Formula & Space group & Case & Theory & Remark & Result & lab value \\
\hline
AlCoRuNb & F-43m & - & PBEsol & - & total magnetic moment per atom 0.24 μ_B/atom & - \\
ilmenite-type TaLiO3 & R-3 & - & r2SCAN & - & magnitude of the Ta quadrupole coupling constant 1329 MHz; highest Ta NQR frequency 285 MHz; principal EFG component Vzz at the O site 1.57 ×10²¹ V/m²; O quadrupolar asymmetry parameter ηQ 0.47; magnitude of the O quadrupole coupling constant 0.969 MHz; highest O NQR frequency 0.279 MHz & - \\
HgCsSbCl6 & P312 & - & r2SCAN+rVV10 & - & E_hull 76 meV atom⁻¹; cohesive energy 2.61 eV atom⁻¹; theoretical density 3.53 g cm⁻³; formation energy E_f calculated with spin–orbit coupling (SOC) -1.251 eV atom⁻¹ & - \\
MgSe2 & Pnnm & - & r2SCAN & - & elastic stiffness C11 120 GPa; elastic stiffness C12 33.7 GPa; elastic stiffness C13 27.1 GPa; elastic stiffness C22 101 GPa; elastic stiffness C23 33.7 GPa; elastic stiffness C33 78.6 GPa & - \\
VCu2Fr2Te4 & C222 & - & r2SCAN+rVV10 & - & ωp 1.19 eV; root-mean-square Fermi velocity 2.58 ×10⁵ m/s; product of resistivity and mean free path 90.3 ×10⁻¹⁶ Ω m²; minimum unscreened plasma frequency 0.36 eV; maximum plasma frequency 1.46 eV; ρλ product along the best axis 60.8 ×10⁻¹⁶ Ω m² & - \\
SnO & - & C migration by the interstitial mechanism, tetragonal, charge -2 & HSE06 & In r2SCAN a form with the displaced host atom further from the guest, or the host further rearranged, lies up to 0.8 eV below the lowest compact form; this method missed its lab check & hopping barrier within the (0 0 1) plane 1.45 eV & - \\
Zn3Ni2Y4 & P2/m & - & r2SCAN & - & shear modulus G 30.2 GPa; elastic modulus (E) 78.9 GPa; Poisson's ratio 0.30; theoretical density 6.01 g cm⁻³; B 67.1 GPa; A^U 0.34 & - \\
TiAg2BaF8 & P2/m & (100) biaxial strain, ε = +0.75% & r2SCAN & - & static dielectric constant 10.5 & - \\
Ir2NiSe5 & Cmcm & - & r2SCAN+rVV10 & - & E_form -0.28 eV atom⁻¹ & - \\
MgPTe3 (2L) & - & - & r2SCAN+rVV10 & this method failed a lab check: work of separation & work of separation 0.253 J m⁻² & - \\
rock-salt HfN & Fm-3m & +1.8% shear strain between [110] and [001] & PET-OMAD-S (machine-learned potential) & - & lowest Γ-point phonon frequency excluding acoustic modes (imaginary reported as negative) 515.2 1/cm & - \\
La2PdPt3As4 & P-4m2 & - & r2SCAN & - & ρλ along the worst axis 52.9 ×10⁻¹⁶ Ω m² & - \\
ZrCu4Zn & F-43m & neutral Cu vacancy, 24-atom cell, from the pure elements & r2SCAN-L & doubtful: it includes the strain energy of another functional's geometry & E_f 1.01 eV & - \\
1L-HfSSe/1L-SnS2 & - & - & r2SCAN+rVV10 with HSE06 band edges & this method failed a lab check: barrier for holes & valence-band offset (SnS2 minus HfSSe) -1.180 eV & - \\
C10H15Br2N3Zn & P-1 & - & r2SCAN with spin–orbit coupling & - & valence-band spin splitting 0.00 meV; VB spin-splitting coefficient α 0.00 eV Å; conduction-electron spin splitting 0.00 meV; spin-splitting strength α in the conduction band 0.00 eV Å & - \\
MnLuPO & Pmc21 & - & r2SCAN shifted to the HSE06 gap & - & theoretical absorption edge offset above Eg 0.05 eV; direct absorption onset at α = 10 μm⁻¹ 2.04 eV; α_direct at λ = 589 nm 13 per μm; ideal solar cell efficiency η (thickness L = 0.5 μm, direct absorption) 8.7 % & - \\
Al4Ba3O9 & P-1 & calculated at 600 K & r2SCAN & - & κL along a in a single 100 nm grain 1.1 W/mK; lattice thermal conductivity κL of an individual 100 nm crystallite along the b axis 1.5 W/mK; c-axis lattice thermal conductivity of a single 100 nm grain 1.6 W/mK & - \\
OsLa6O12 & R-3 & - & r2SCAN & - & E_hull 3 meV atom⁻¹; cohesive energy 6.67 eV atom⁻¹; theoretical density 6.63 g cm⁻³; formation energy E_f calculated with spin–orbit coupling (SOC) -3.210 eV atom⁻¹ & - \\
SnMgN2 & I-42d & tin self-interstitial & r2SCAN with HSE06 band edges & further charges may be stable & unpaired electron number in the q = +4 state 0.00; unpaired electron number in the q = +3 state 1; unpaired electron number in the q = +2 state 0.00 & - \\
HgTe(10-12) surface & P-3m1 & - & r2SCAN+rVV10 & perhaps lowered by a distortion & specific surface energy 0.22 J m⁻² & - \\
GaCuPd2 & P4/mmm & - & r2SCAN & - & average imaginary part of the interband relative permittivity (800–2500 nm) 52 & - \\
NiHf2Si2 & C2/m & neutral hydrogen interstitial, 30-atom simulation cell & HSE06 & doubtful: the average over energy may be far from the value at the Fermi level itself, and can even change the other way & electronic DOS in a window of about ±0.4 eV centered on the Fermi energy 0.357 states/eV per atom & - \\
alpha-Sn & - & [001] axis strained uniaxially by -0.8% & PET-OMat-S (machine-learned potential) & - & average volume per atom 36.7 Å³/atom & unstrained Sn (Fd-3m): volume 34.19 Å³/atom (diffraction) \\
Ti4V2CN5 & P3m1 & - & r2SCAN & - & average volume per atom 9.2 Å³/atom & - \\